formula & space group & system & functional & remark & top optical phonon [cm⁻¹] & expt. \\
\hline
SiC & Imm2 & - & r²SCAN & without LO-TO splitting & 885 & SiC (3-layer polytype, F-43m): highest zone-centre phonon 795 cm⁻¹ (Raman) \\
CoPd$_{3}$ & P4/mmm & ε$_{biax}$ = -2% in the (001) plane & SOGGA & without LO-TO splitting & 263 & - \\
SrNi$_{2}$Si & Pmmn & - & HSE06 & without LO-TO splitting & 378 & - \\
Nb$_{2}$MoAl$_{7}$Co & Cm & - & PET-OMat-S (machine-learned potential) & without LO-TO splitting & 383 & - \\